First-principles data

crystal & space group & system & functional & remark & result & experimental value \\
\hline
weberite-type NbPr3O7(001) surface & - & half a plane of PrNb termination above 2 O, from the bulk band edges & r²SCAN & 4f levels left out & surface IP 5.59 eV & - \\
V3B4 & Immm, No. 71 & - & HSEsol & - & calculated bandgap energy 0.00 eV & - \\
Mg3ZrAu4 & P4/mmm & - & r²SCAN & - & principal EFG component Vzz at the Zr site 1.43 ×10²¹ V/m²; EFG asymmetry (Zr) 0.00; Zr quadrupolar coupling constant CQ (absolute value) 6.09 MHz; highest Zr NQR frequency 1.83 MHz & - \\
Zn6RhMn & Fm-3m, No. 225 & - & PBEsol+DMFT & - & largest long-lived d-shell local moment in the paramagnetic state 2.537 μ_B; max. instantaneous d moment 2.867 μ_B & - \\
CuPt7 & Fm-3m, No. 225 & dilute-limit Sr incorporation & r²SCAN & it replaces Cu & dissolution energy at saturation 2.49 eV; ΔV 13.6 Å³ per solute atom & - \\
Ra2BiI & R-3m & - & r2SCAN+rVV10 & - & principal EFG component Vzz at the I site -4.86 ×10²¹ V/m²; EFG asymmetry (I) 0.00; I quadrupolar coupling constant CQ (absolute value) 80.8 MHz; highest I NQR frequency 24.2 MHz & - \\
Al2BaTe4 & Cccm, No. 66 & - & GGA-PBEsol & - & atomic volume 34.2 Å³ per atom & Al2BaTe4 (P4/nbm): volume = 34.77 Å³/atom (diffraction) \\
In2ZnCa2 & C2/m, No. 12 & - & r²SCAN & - & free-carrier plasma energy without interband screening 3.79 eV; unscreened plasma energy (minimum over polarisation directions) 3.02 eV; lowest plasmon excitation energy 11.22 eV; Q_LSP (−ε′/ε″) at 633 nm 0.41; solar absorptance αs (opaque) 40 %; visible light transmittance of a 10 nm film 29 % & - \\
Pb2FeIrO8 & Cmmm & - & r²SCAN & - & average Bader volume per Pb atom 13.8 Å3; average Bader volume per Fe atom 8.1 Å3; average Bader volume per Ir atom 11.7 Å3; average Bader volume per O atom 12.6 Å3 & - \\
IrRuLa2B2N2 & P-4m2, No. 115 & - & r²SCAN & - & bulk modulus B 185 GPa & - \\
Hf3NbCo8 & R3m & neutral Hf vacancy (next to 12 Co, 1 Hf and 3 Nb), 36-atom cell & r²SCAN & - & mean density of states in a window of roughly ±0.4 eV centred on EF 0.907 states/eV per atom; spin polarization near the Fermi level -23.32 %; total spin moment ms of the cell 25.55 μ_B; maximum site-projected spin moment 1.514 μ_B & - \\
SmSeCl & Pmmn & - & r2SCAN+rVV10 & 4f levels left out & energy above the ground-state hull 69 meV atom⁻¹; crystallographic density Dx 4.91 g/cm^3 & - \\
amorphous La2Hf2O7 & - & Cl substitutional on O, mean value for the sites sampled & r²SCAN & the same calculation in HSE06 failed its lab check; a learned potential made the glass & (+/0) donor level above the valence band 3.76 eV; (0/-) acceptor level above the valence band 3.88 eV; (+/-) transition level above the valence band 3.82 eV & - \\
Rh6TaSb & P4/mmm, No. 123 & - & r²SCAN & - & crystallographic density Dx 12.92 g/cm^3; decomposition energy (negative if stable) 6 meV atom⁻¹; cohesive energy (E_coh) 5.85 eV atom⁻¹; DOS(EF) 0.60 per eV per atom & - \\
AgAsBr4 & C2/c, No. 15 & - & r2SCAN+rVV10 shifted to the HSE06 gap & - & direct optical absorption onset E_onset at 1 μm⁻¹ 2.87 eV; calculated optical absorption onset relative to Eg 0.14 eV; direct optical absorption onset E_onset at 10 μm⁻¹ 3.10 eV; coefficient of direct absorption for 589 nm light 0.00 per μm; ideal PCE at 0.5 μm absorber thickness (direct transitions only) 5.8 % & - \\
V3Mg4CaO12 & Cc, No. 9 & - & r2SCAN+U & - & energy above the ground-state hull 4 meV atom⁻¹; crystallographic density Dx 3.51 g/cm^3 & - \\
tantalum(V) oxide & C2/m, No. 12 & temperature: 300 & Boltzmann equation in r2SCAN & - & r2SCAN BTE lattice thermal conductivity at 300 K, averaged over x, y and z 11.06 W m-1 K-1; smallest principal value of the lattice thermal conductivity tensor at 300 K calculated with the r²SCAN functional 6.47 W m-1 K-1; κL,max/κL,min (r2SCAN, 300 K) 2.7; mode-averaged phonon linewidth normalized by frequency at 300 K with the r2SCAN meta-GGA 2.8 %; proportion of κL due to wave-like phonon tunnelling at 300 K (Boltzmann equation, r2SCAN) 4.11 % & Ta2O5 (phase not stated): thermal conductivity = 0.2 W/(m K) (thin film coating, photothermal displacement) \\
barium hexathiohypodiphosphate & P21/c, No. 14 & electrons in the conduction band & HSE06 with spin–orbit coupling & - & absolute Seebeck coefficient S(T = 900 K) at doping level N = 1e+18 cm⁻³ -753 μV K⁻¹; absolute Seebeck coefficient S(T = 900 K) at doping level N = 1e+19 cm⁻³ -555 μV K⁻¹; absolute Seebeck coefficient S(T = 900 K) at doping level N = 1e+20 cm⁻³ -356 μV K⁻¹; absolute Seebeck coefficient S(T = 900 K) at doping level N = 1e+21 cm⁻³ -160 μV K⁻¹ & - \\
Fe2PbO4 & Ama2, No. 40 & - & r2SCAN+U & - & crystallographic density Dx 5.84 g/cm^3; decomposition energy (negative if stable) 46 meV atom⁻¹ & - \\
SnAl2Zn2 & I4/mmm, No. 139 & - & r²SCAN & - & position of the reflectivity dip 740 nm; dip reflectivity R_dip 76 % & - \\
Ba2MgO6H6 & P21/c, No. 14 & - & r²SCAN & - & hole effective mass along b 2.4 m0; effective hole mass along a direction tilted 2° from the normal to the b–c plane 7.2 m0; m* of holes at 2° from the c-axis 20 m0 & - \\
BiLa3Te6 & Cmc21, No. 36 & - & r2SCAN+rVV10 & - & average Bader volume per La atom 23.9 Å3; average Bader volume per Bi atom 31.5 Å3; average Bader volume per Te atom 44.6 Å3 & - \\
ZrTi4N & C2/c & - & r²SCAN & - & elastic modulus c44 86.8 GPa; elastic modulus c55 75.6 GPa; elastic modulus c66 53.8 GPa; elastic modulus c15 -2.4 GPa; elastic modulus c25 8.3 GPa; elastic modulus c35 -16.3 GPa & - \\
Sc4RuIr3 & I4/mmm & neutral Sc vacancy, 32-atom cell & SG4 & - & mean density of states in a window of roughly ±0.4 eV centred on EF 0.466 states/eV per atom & - \\